Calculated properties

According to r²SCAN+rVV10, Bi2AgF12 [No. 2] has a net magnetic moment of 0.0 μB per atom. According to r2SCAN, Fe3Co5 [P4/mmm] has a colour CIELAB (L*) of 77, a colour CIELAB (a*) of 1, a colour CIELAB (b*) of 2 and a colour CIELAB (C*) of 2. According to r2SCAN, ZnNiCa2 [No. 38] has a width of hyperbolic range of 0.00 eV and a mean interband ε2 from 800 to 2500 nm of 29. According to HSEsol, the (10-10) surface of BaO [No. 194] (7.8 Å thick layer) has a calculated smallest direct gap of 2.807 eV. When bulk BaO (NaCl type, Fm-3m) is measured, the smallest direct gap is 3.98 eV (single crystal, 2 K, direct gap at X point). At the r²SCAN shifted to the HSE06 gap level, TaAmBa2O6 [No. 148] shows an onset of direct absorption at 1 per μm of 3.25 eV, a calculated onset above band gap of 0.21 eV, an onset of direct absorption at 10 per μm of 3.28 eV, a direct absorption at 589 nm of 0.00 per μm and an efficiency of an ideal solar cell 0.5 μm thick by direct absorption of 1.4 %. At the PBEsol level, the (100) surface of Si2CGe [No. 42] (3.5 Å thick layer) shows a surface ionization energy of 4.6 eV. According to PBEsol, Li2GeO3 [No. 19] has a mean electronic relative permittivity of 3.041 and a long-wavelength refractive index (mean over directions) of 1.744. In experiments on Li2GeO3 (orthorhombic, Cmc21), the refractive index is 1.73 (at 589 nm, single value). According to r2SCAN, SrRh2Se4O12 [No. 10] (600 K) has a lattice thermal conductivity within one 100 nm grain (a) of 1.8 W/(m K), a lattice thermal conductivity within one 100 nm grain (b) of 2.8 W/(m K) and a lattice thermal conductivity within one 100 nm grain (c) of 1.7 W/(m K). At the HSE06 level, a pair made of Na at the Cu position and a vacant O site in Cu2O [No. 224] shows a binding energy (positive if they attract) (Na_Cu(0) + v_O(0) → Na_Cu–v_O(0)) of -0.34 eV. According to r2SCAN, BaO2 [No. 15] has an electrons per atom (filled shells, Ba 5p) of 5.9, a band centre from the valence band top (filled shells, Ba 5p) of -11.54 eV, an electrons per atom (filled shells, O 2p) of 4.7 and a band centre from the valence band top (filled shells, O 2p) of -3.09 eV. At the r2SCAN level, Pt7CuBi2Sb2 [I4/mmm] shows a quadrupole coupling size (Bi) of 131 MHz, a highest NQR line (Bi) of 21.8 MHz, a field gradient Vzz (Sb) of -19.1 ×10²¹ V/m², a field gradient's asymmetry (Sb) of 0.00, a quadrupole coupling size (Sb) of 251 MHz and a highest NQR line (Sb) of 75.2 MHz. According to r²SCAN+rVV10, CuSb2Xe4F20 [No. 82] has a nearest neighbours (Sb–F) of 1.89 Å, a nearest neighbours (Cu–F) of 1.91 Å and a nearest neighbours (Xe–F) of 1.95 Å. According to r2SCAN, CuRh3Y2Si4 [No. 115] has a plasma frequency of 4.45 eV, a rms Fermi velocity of 4.96 ×10⁵ m/s, a resistivity times mean free path of 13.3 ×10⁻¹⁶ Ω m², a lowest plasma frequency of 3.07 eV, a highest plasma frequency of 5.00 eV and a resistivity times mean free path along best axis of 10.5 ×10⁻¹⁶ Ω m². At the r2SCAN level, Ru2SrSi [No. 11] shows a density of 5.83 g/cm³, an energy above competing phases of 99 meV/atom, a cohesive energy of 5.15 eV/atom and a states at Fermi level of 0.42 per eV per atom. At the PBEsol level, CaLi2GeSe4 [No. 121] (lattice parameters set to Li2PbGeSe4 values) shows a bulk modulus of 33 GPa. According to r2SCAN, AlGaAu5 [No. 74] has a resistivity times mean free path along worst axis of 13.8 ×10⁻¹⁶ Ω m². According to r2SCAN, a neutral vacant O site in MoMgCa2O6 [No. 14] (remark: unsure) has a change of the net moment by a vacancy of 0.00 μB. At the PBEsol level, CsRbPb2I6 [Pmn21] shows a volume of 43 Å³ per atom. At the HSE06 + spin-orbit coupling level, n-type carriers in CoHfP [No. 62] shows a Seebeck coefficient at 900 K (doping 1e+18 per cm³) of -39 μV/K, a Seebeck coefficient at 900 K (doping 1e+19 per cm³) of -40 μV/K, a Seebeck coefficient at 900 K (doping 1e+20 per cm³) of -47 μV/K and a Seebeck coefficient at 900 K (doping 1e+21 per cm³) of -61 μV/K. At the TPSS level, VS [P-6m2] (on the lattice of TiS) shows a density of states within about 0.2 eV of the Fermi level of 0.966 states/eV per atom and a mean Fermi velocity of 2.900 10⁵ m/s. At the r²SCAN+rVV10 level, SnHfTl2S5 [No. 36] shows an electrons per atom (filled shells, Tl 6s) of 1.9, a band centre from the valence band top (filled shells, Tl 6s) of -4.09 eV, an electrons per atom (filled shells, Tl 6p) of 1.0, an electrons per atom (filled shells, Hf 5d) of 2.6, an electrons per atom (filled shells, Sn 5s) of 1.2 and a band centre from the valence band top (filled shells, Sn 5s) of -9.10 eV. At the r2SCAN level, PtV2Ti [No. 131] shows a mean Bader basin volume (Ti) of 10.4 Å³, a mean Bader basin volume (V) of 11.6 Å³ and a mean Bader basin volume (Pt) of 24.0 Å³. According to r²SCAN + spin-orbit coupling, SnBa2 [No. 62] (remark: The undoped crystal's own electrons and holes change the coefficient by 10 μV/K or more up to 10¹⁹ per cm³ at 600 K and up to 10²⁰ at 900 K, and the second set's often at heavier doping and lower temperature too. Those values, of which some even have their sign reversed, hang on the gap, and on giving electrons and holes the same relaxation time. r2SCAN usually makes a gap too narrow. HSE06 gives these bands a gap of 0.38 eV) has a undoped conductivity over relaxation time (a, 300 K) of 0.0054 ×10¹⁸ per Ω m s, a undoped conductivity over relaxation time (a, 600 K) of 0.16 ×10¹⁸ per Ω m s, a undoped conductivity over relaxation time (a, 900 K) of 0.72 ×10¹⁸ per Ω m s, a undoped conductivity over relaxation time (b, 300 K) of 0.022 ×10¹⁸ per Ω m s, a undoped conductivity over relaxation time (b, 600 K) of 0.54 ×10¹⁸ per Ω m s and a undoped conductivity over relaxation time (b, 900 K) of 1.9 ×10¹⁸ per Ω m s. According to r²SCAN+rVV10, SnPdBa2 [No. 160] has a log moment slope with log volume of -6.41 and a hydrostatic bulk modulus of 11.6 GPa. According to r2SCAN, AlSrB3O7 [No. 67] has a mean phonon frequency (Sr) of 149 cm-1, a mean phonon frequency (Al) of 420 cm-1, a mean phonon frequency (B) of 833 cm-1 and a mean phonon frequency (O) of 578 cm-1. At the r2SCAN level, AuCd-type PtMo (biaxial ε_∥ = +1.5%, (001) plane) shows a lattice constant a of 4.543 Å, a lattice constant b of 2.770 Å, a lattice constant c of 4.904 Å, a density of 15.66 g/cm³, a mean distance to the nearest neighbour of 2.770 Å and a shortest distance from Pt to its first shell of neighbours of 2.770 Å. In experiments on PtMo (Pmma), a = 4.475, b = 2.729, c = 4.914 Å (on the paper's own axes). In experiments on unstrained PtMo (phase not stated), the density is 15.7 g/cm³ (approximate). At the r²SCAN+rVV10 level, C10H12ClNO2 [No. 2] shows a bulk over shear modulus of 2.11, a longitudinal sound speed of 3.62 km/s, a transverse sound speed of 1.95 km/s, a mean sound speed of 2.18 km/s, a Debye temperature of 308 K and a minimum lattice thermal conductivity of 0.95 W/(m K). At the r²SCAN+U level, Fe2Sr2O5 [No. 55] shows a largest spin moment within a sphere of 3.72 μB and a best other order less best altermagnet of -142 meV per magnetic atom. In experiments on Fe2Sr2O5 (Pnma), the ordered moment is 4.5 μB (for Fe, 77 K). According to r²SCAN+rVV10, F-43m GaAs(110) with a C2/m MgMoO4(110) overlayer has a work of separation of 0.273 J/m², a shortest distance across of 2.14 Å and an interface dipole of -0.238 eV. At the PBEsol level, TaIr [Pnma] shows a lowest optical phonon at the zone centre (negative if imaginary) of 80.64 cm⁻¹, an electron-phonon coupling constant λ of 0.380 and an electrons' mean free path at 300 K of 4.449 nm. According to r2SCAN, CuCsSiS4 [No. 140] has a volume of 32 Å³ per atom. At the r2SCAN level, Ni6Y2B [No. 225] shows a log moment slope with log volume of 1.51 and a hydrostatic bulk modulus of 148 GPa.